Calculations on Ti₇Mn₂ [C2/m] (-0.8% isotropic strain within the (001) plane) with vdW-DF-C09 yield an electronic density of states near the Fermi level (within about 0.2 eV) of 1.047 states/eV per atom.

With r²SCAN-L, we obtain for Ni₅Si₃ [Cmmm] an electronic density of states near the Fermi level (within about 0.2 eV) of 0.444 states/eV per atom.

Calculations on V₈Mo [I4/mmm] with DFT-PBEsol yield an electronic density of states near the Fermi level (within about 0.2 eV) of 1.480 states/eV per atom.

With SCAN, we obtain for LaGaSi₂ [P3̄m1] (with the lattice vectors of LaAlSi₂) an electronic density of states near the Fermi level (within about 0.2 eV) of 0.382 states/eV per atom.

Calculations on Zn₂Cu [P4/nmm] with DFT (LDA) yield an electronic density of states near the Fermi level (within about 0.2 eV) of 0.211 states/eV per atom.

Calculations on Zr₃Ti₃Ge₂As [P6̄2m] with r²SCAN-L yield an electronic density of states near the Fermi level (within about 0.2 eV) of 0.381 states/eV per atom.

Calculations on CrPd₃ [Pm3̄m] (with the lattice vectors of CrRh₃) with rVV10+SOC yield an electronic density of states near the Fermi level (within about 0.2 eV) of 1.157 states/eV per atom, a largest atomic spin magnetic moment of 2.558 μ_B and a max. abs. orbital moment on a single atom of 0.022 μ_B.

With hybrid DFT (HSE06), we obtain for ordered Ba₂Sb₀.₅As₀.₅ [P4/mmm] (with the lattice vectors of Sr₄SbAs) an electronic density of states near the Fermi level (within about 0.2 eV) of 0.399 states/eV per atom.

Calculations on Ti₄FeCo₃ [P4/mmm] with DFT (r2SCAN) (remark: doubtful) yield an electronic density of states near the Fermi level (within about 0.2 eV) of 0.534 states/eV per atom, a near-EF spin polarization of 60.77 % and a largest atomic spin magnetic moment of 1.427 μ_B.

With DFT-PBEsol, we obtain for Ta₂Nb₅(110) [I4/mmm] (9.3-Å-thick slab) an electronic density of states near the Fermi level (within about 0.2 eV) of 1.300 states/eV per atom.

Calculations on LaNiGe₂(001) [Cmcm] (4.2-Å-thick slab) with r²SCAN+rVV10 yield an electronic density of states near the Fermi level (within about 0.2 eV) of 0.738 states/eV per atom.

Calculations on niobium gallium carbide MAX phase ((0001) biaxial strain, ε∥ = +1.5%, ε⊥ = 0) with mBEEF yield an electronic density of states near the Fermi level (within about 0.2 eV) of 0.435 states/eV per atom, an energy difference ΔE with respect to the unstrained lattice of 9.729 meV per atom and an average in-plane stress (tensile positive) of 6.426 GPa.

Calculations on TiMo₂SiN₂ [P4mm] with DFT-PBEsol yield an electronic density of states near the Fermi level (within about 0.2 eV) of 0.894 states/eV per atom.

In the lab, unstrained Ta (Im-3m) shows a plasma energy of 6.2 eV and a plasma energy of 7.2 eV (295 K, Drude fit). With LAK, we obtain for Ta [Im-3m] (+1% uniaxial strain along [001]) an electronic density of states near the Fermi level (within about 0.2 eV) of 1.271 states/eV per atom, an average Fermi velocity of 5.794 10⁵ m/s, a Drude plasma energy ħω_p averaged over directions of 8.037 eV, an ωp (basal plane) of 8.094 eV, a Drude plasma energy ħω_p along the c axis of 7.924 eV and an orientationally averaged ρλ figure of merit of 4.858 10⁻¹⁶ Ω m².

Calculations on MnSe [P63/mmc] with TM (remark: not the ground state) yield an electronic density of states near the Fermi level (within about 0.2 eV) of 0.573 states/eV per atom, an average Fermi velocity of 4.209 10⁵ m/s, a near-EF spin polarization of 20.93 % and a largest atomic spin magnetic moment of 4.029 μ_B.

Calculations on La₄Ir₃Ge [Pmm2] with DFT (r2SCAN) yield an electronic density of states near the Fermi level (within about 0.2 eV) of 0.556 states/eV per atom.

With DFT-PBEsol, we obtain for Y₂HfN₃(110) [I4/mmm] (9.5-Å-thick slab) an electronic density of states near the Fermi level (within about 0.2 eV) of 0.190 states/eV per atom.

With AM05, we obtain for Ta₃CrRu₄ [Im3̄m] (with the lattice vectors of V₃CrRu₄) an electronic density of states near the Fermi level (within about 0.2 eV) of 0.669 states/eV per atom, a near-EF spin polarization of 31.28 % and a largest atomic spin magnetic moment of 2.625 μ_B.

Calculations on Au4CuBi4 [I-42m] (at 4 GPa) with r²SCAN+D3(BJ)+SOC yield an electronic density of states near the Fermi level (within about 0.2 eV) of 0.419 states/eV per atom.

Calculations on Ni₂Al [I4/mmm] with BLYP yield an electronic density of states near the Fermi level (within about 0.2 eV) of 0.674 states/eV per atom and an average Fermi velocity of 3.880 10⁵ m/s.

Calculations on Sc₂NiAs [Amm2] with DFT-PBEsol yield an electronic density of states near the Fermi level (within about 0.2 eV) of 0.665 states/eV per atom and an average Fermi velocity of 2.622 10⁵ m/s.

With DFT (LDA), we obtain for Cu₅Ge [R32] an electronic density of states near the Fermi level (within about 0.2 eV) of 0.272 states/eV per atom.

Calculations on AlYSn₂ [I4/mmm] with rev-vdW-DF2 yield an electronic density of states near the Fermi level (within about 0.2 eV) of 0.414 states/eV per atom and an average Fermi velocity of 7.767 10⁵ m/s.

Calculations on ordered Ge₀.₉Sn₀.₁ [I4̄] (+1.6% isotropic strain within the (001) plane) with PBEsol+SOC yield an electronic density of states near the Fermi level (within about 0.2 eV) of 0.023 states/eV per atom.

With BLYP, we obtain for BaAuSi [P6₃/mmc] an electronic density of states near the Fermi level (within about 0.2 eV) of 0.833 states/eV per atom.

Calculations on Pb2C [I-4m2] with optB88-vdW yield an electronic density of states near the Fermi level (within about 0.2 eV) of 0.548 states/eV per atom.

Calculations on MgSrCu2 [P63/mmc] (on the lattice of MgLaCu2) with hybrid DFT (HSE06) yield an electronic density of states near the Fermi level (within about 0.2 eV) of 0.371 states/eV per atom.

With DFT (r2SCAN), we obtain for CdGa₃ [Cmmm] ([010] axis strained uniaxially by -2%) an electronic density of states near the Fermi level (within about 0.2 eV) of 0.321 states/eV per atom and a uniaxial stress σ (positive in tension) of -0.759 GPa.

Calculations on Ca₆NiSb₂(101̄0) [P6̄2m] (7.1-Å-thick slab) with MS-PBEl yield an electronic density of states near the Fermi level (within about 0.2 eV) of 0.535 states/eV per atom.

With DFT (LDA), we obtain for Ag3Al5 [Pmmm] (on the lattice of Ag3Sn5) an electronic density of states near the Fermi level (within about 0.2 eV) of 0.456 states/eV per atom.

Calculations on VSiO₂ [R3̄m] with DFT-PBEsol yield an electronic density of states near the Fermi level (within about 0.2 eV) of 0.625 states/eV per atom and an average Fermi velocity of 3.751 10⁵ m/s.

With HSE06+D3(BJ), we obtain for WTi₂S₅Te [P3m1] (with the lattice vectors of WMo₂S₅Te) an electronic density of states near the Fermi level (within about 0.2 eV) of 0.177 states/eV per atom, a near-EF spin polarization of 44.53 % and a largest atomic spin magnetic moment of 0.565 μ_B.